When Ga₃Sb₂As (I-4m2, No. 119) is calculated with DFT (PBEsol), the bulk modulus B_0 is 56 GPa. When Li₃Ni₂F₉ (P1, No. 1) is calculated with r²SCAN+U, the maximum atomic magnetic moment μ_max is 1.62 Bohr magnetons, the saturation magnetization is 0.17 T and the lowest energy among non-FM spin configurations, referenced to FM is 1 meV per magnetic atom. We ran DFT (r2SCAN) on ScZnGa₂ (P4/mmm, No. 123) and found that its ρ_calc is 6.29 g/cm³, its energy above the convex hull of competing phases is 0 meV atom⁻¹, its cohesive energy of the solid is 3.30 eV/atom and its DOS at the Fermi level is 0.27 per eV per atom. We ran r²SCAN+rVV10 on Cd2SnGeAs4 (I-4) and found that its ρ_calc is 5.62 g/cm³, its energy above the convex hull of competing phases is 3 meV atom⁻¹ and its cohesive energy of the solid is 2.96 eV/atom. We ran hybrid DFT (HSE06) on Sr₂ZrSi₃O₁₀ (P-1, No. 2) and found that its calculated minimum direct energy gap is 6.16 eV. When orthorhombic lead bromide is calculated with hybrid DFT (HSE06), the calculated minimum direct energy gap is 4.13 eV. Experiment gives PbBr2 (Pnma) an optical gap of 3.93 eV (8 K, two-photon excitation spectroscopy). When NaV₂HSe₂ (Amm2, No. 38) is calculated with r²SCAN+rVV10, the magnetic moment per atom is 0.00 μ_B/atom. We ran DFT (PBEsol) on Lu₂PdPt (Fm-3m, No. 225) and found that its ω_ln is 8.3 meV and its λ⟨ω²⟩ is 30 meV². We ran DFT (r2SCAN) on ferruccite (NaBF4) (Cmcm) and found that its shear modulus μ is 14.2 GPa and its Young modulus is 37 GPa. When TiCuAl₂ (R3m, No. 160) is calculated with EAM (force field), the elastic stiffness constant C44 is 27.31 GPa, the Poisson's ratio (Voigt–Reuss–Hill average) is 0.334, the isotropic aggregate V_P is 5.370 km/s, the polycrystalline transverse sound velocity is 2.684 km/s and the θ_D from elastic constants is 356.3 K. We ran a Pourbaix diagram (r²SCAN, with tabulated energies of ions and oxides) on NaLaCd₂O₄ (C2/c, No. 15) (pH: 7) and found that its Pourbaix decomposition energy at pH 7 and 1.23 V is 0.47 eV/atom, its fraction of non-O, non-H atoms dissolved or released as gas at pH 7 and 1.23 V is 100 % and its volume ratio of oxygen-containing solid products to the parent phase at pH 7 and 1.23 V is 0.0. When CrP2 (Pnnm) is calculated with DFT (r2SCAN), the highest zone-centre vibrational wavenumber excluding the longitudinal-optical (LO) shift is 462 cm^-1, the frequency of the lowest-lying optical mode is 137 cm^-1 and the rms vibrational wavenumber is 293 cm^-1. When Ca₂IrB (P-3m1, No. 164) is calculated with DFT (r2SCAN), the ρ_calc is 5.74 g/cm³, the energy above the convex hull of competing phases is -4 meV atom⁻¹, the cohesive energy of the solid is 4.87 eV/atom and the DOS at the Fermi level is 0.45 per eV per atom. We ran r²SCAN+U on KNiF₄ (Cmcm, No. 63) and found that its maximum atomic magnetic moment μ_max is 0.88 Bohr magnetons, its saturation magnetization is 0.00 T and its lowest energy among non-FM spin configurations, referenced to FM is -14 meV per magnetic atom. We ran DFT (PBE) on Y₂OS₂ (P2₁/c, No. 14) and found that its average volume per atom is 19.5 Å³/atom. When Y2OS2 (P21/c) is measured, the volume is 19.20 Å³/atom (293 K, diffraction). We ran r²SCAN+rVV10 on TlBF₄ (thallium tetrafluoroborate) (Pnma, No. 62) and found that its ρ_calc is 5.47 g/cm³, its energy above the convex hull of competing phases is -154 meV atom⁻¹ and its cohesive energy of the solid is 4.88 eV/atom. We ran hybrid DFT (HSE06) on VO₂(OH) (metavanadic acid) (C2, No. 5) and found that its calculated bandgap is 3.08 eV. We ran hybrid DFT (HSE06) on KRa2Nb3O10 (Cmcm) and found that its calculated SOC-corrected band gap is 2.78 eV, its ρ_calc is 6.16 g/cm³ and its energy above the convex hull of competing phases is 14 meV atom⁻¹. When half-Heusler VRuSb is calculated with Boltzmann equation in r²SCAN, the avg. lattice thermal conductivity (LTC) at 300 K with the r2SCAN meta-GGA is 16.8 W/mK. We ran DFT (r2SCAN) on YBeScO₄ (Pnma, No. 62) and found that its average volume per atom is 12.0 Å³/atom. When CsH (cesium hydride) (Cmcm, No. 63) is calculated with r²SCAN+rVV10, the ΔE_f is -0.28 eV/atom. In the lab, CsH (rock-salt, Fm-3m) shows a formation enthalpy of -54.2 kJ/mol, or -0.281 eV/atom (298 K). When RbTl₃SnTe₄ (P-43n, No. 218) is calculated with r²SCAN+rVV10, the ρ_calc is 6.22 g/cm³, the energy above the convex hull of competing phases is 54 meV atom⁻¹ and the cohesive energy of the solid is 2.83 eV/atom. We ran r²SCAN+rVV10 on Rb2HgF4 (I4/mmm) and found that its magnetic moment per atom is 0.00 μ_B/atom. When LiAg₃Te₂ (P2₁, No. 4) is calculated with DFT (PBE), the ρ_calc is 7.01 g/cm³, the energy above the convex hull of competing phases is 12 meV atom⁻¹, the cohesive energy of the solid is 2.63 eV/atom and the DOS at the Fermi level is 0.004 per eV per atom.